Laboratory data

formula	unit cell volume (experimental) [Å³]
PdCrO2 (delafossite, R-3m, hexagonal axes, Z = 3, 300 K, hexagonal setting, synchrotron X-ray powder diffraction)	133.9
TePb (Fm-3m, 8 atoms per cell, diffraction)	268.8